Computed values

Ga2CrO5 (space group Cc) by r2SCAN+U (remark: the magnetic order is undecided) → net spin moment 0.25 μB/atom
ErOsB<sub>2</sub> (space group Pnma, No. 62) by r²SCAN → C<sub>11</sub> 387 GPa, C<sub>12</sub> 91.3 GPa, C<sub>13</sub> 143 GPa, C<sub>22</sub> 444 GPa, C<sub>23</sub> 168 GPa, C<sub>33</sub> 392 GPa
V<sub>5</sub>Cr (space group P4/mmm, No. 123) by HSE → formation enthalpy 0.14 eV per atom
SnSO<sub>4</sub>(011) (space group P-1, No. 2), outermost layer Sn, subsurface 2 O, from the bulk band edges by r2SCAN+rVV10 → surface electron affinity 1.39 eV
TlAcMn<sub>2</sub>O<sub>6</sub> (space group Imm2, No. 44) by r2SCAN+U → total DOS at the Fermi energy calculated with SOC 0.18 per eV per atom
NiZrO3 (space group R-3) by GGA-PBEsol → net spin moment 0.00 μB/atom
Ta3MoS7Se (space group R3m), neutral Ta vacancy (site 3 of 3), 36-atom cell by rVV10 → electronic DOS in a window of about ±0.4 eV centered on the Fermi energy 0.537 states/eV per atom
Y7In3C2 (space group Cmmm) by r²SCAN → Re(ε) at 633 nm 8.4, absorptive part ε<sub>2</sub> of the complex permittivity for 633 nm light 21
KIn4 (space group I4/mmm) by HSE → cell volume per atom 30.3 Å³ per atom
Nb<sub>3</sub>O<sub>7</sub>F (space group Cm, No. 8) by r²SCAN → electronic contribution to the dielectric constant 5.02, ε<sub>ion</sub> 18.8, refractive index 2.24, birefringence Δn 0.139, R (below E<sub>g</sub>) 0.147, α<sub>el</sub> 18.4 Å³ per formula unit
Hf<sub>3</sub>Cu<sub>4</sub>Ga<sub>2</sub> (space group C2/m, No. 12) by r²SCAN → g(E<sub>F</sub>) 0.52 per eV per atom
La<sub>3</sub>AgSiS<sub>7</sub> (space group P6<sub>3</sub>, No. 173), Ag on the La site by HSE (remark: further charges may be stable) → (0/−1) acceptor level above the valence band 0.55 eV, (0/−1) acceptor level below the conduction band 2.25 eV, (−1/−2) double acceptor level above the valence band 0.86 eV, (−1/−2) double acceptor level below the conduction band 1.94 eV
tetragonal SnO<sub>2</sub>(110) covered by antifluorite Na<sub>2</sub>O(110), lattice match 2 by r2SCAN+rVV10 with HSE06 band edges → valence-band offset (Na<sub>2</sub>O minus SnO<sub>2</sub>) 1.37 eV, conduction-band offset (Na<sub>2</sub>O minus SnO<sub>2</sub>) 2.10 eV
MgY<sub>8</sub>S<sub>4</sub>(101) (space group I4/m, No. 87), 3.7-Å-thick slab by DFT-LDA → vacuum work function 2.68 eV
Hf<sub>3</sub>TiRh<sub>4</sub>Si<sub>4</sub> (space group Pm, No. 6) by HSE → theoretical bandgap energy 0.00 eV
SrGa<sub>2</sub>S<sub>4</sub> (space group Cccm, No. 66) by r²SCAN → absolute value of the nuclear quadrupole coupling constant of gallium 13.8 MHz, highest ν<sub>NQR</sub>(Ga) 7.07 MHz
InAsTe<sub>3</sub> (space group P2<sub>1</sub>/m, No. 11) by r2SCAN+rVV10 → barrier height for layer gliding 2.24 meV Å⁻²
Fe7Al (space group I4/mmm) by r²SCAN → mass per unit volume 7.31 g cm⁻³
t-HfO<sub>2</sub>, P = 5 GPa by PET-OMat-S+D3(BJ) (machine-learned potential) → cell volume per atom 10.7 Å³ per atom [measured: HfO2 (P21/c) at ambient pressure: volume = 11.53 Å³/atom (diffraction)]
GdPS<sub>4</sub> (space group I4<sub>1</sub>/acd, No. 142) by an estimate of Ce³⁺'s light (PBEsol ΔSCF and a learned potential's force constants) → estimated Stokes shift for trivalent cerium 0.41 eV, estimated bandwidth of each component of the Ce³⁺ emission doublet at 300 K 256 meV
Pnma ScAlO3(100) on Pm-3m BaSnO3(110) by r2SCAN+rVV10 with HSE06 band edges → valence-band offset (ScAlO<sub>3</sub> minus BaSnO<sub>3</sub>) 0.28 eV, conduction-band offset (ScAlO<sub>3</sub> minus BaSnO<sub>3</sub>) 4.23 eV
NiIn6 (space group P4/mmm), Cd substituting for In (site 3 of 3), 1 in 24 by HSE → electronic DOS in a window of about ±0.4 eV centered on the Fermi energy 0.407 states/eV per atom
Mg<sub>2</sub>Zn<sub>2</sub>SSe<sub>3</sub> (space group Cm, No. 8) by HSE → formation enthalpy -1.16 eV per atom
BaLaFe<sub>2</sub>O<sub>6</sub> (space group P4/mmm, No. 123) by r2SCAN+U → d ln M/d ln V 0.11, bulk modulus of elasticity 173 GPa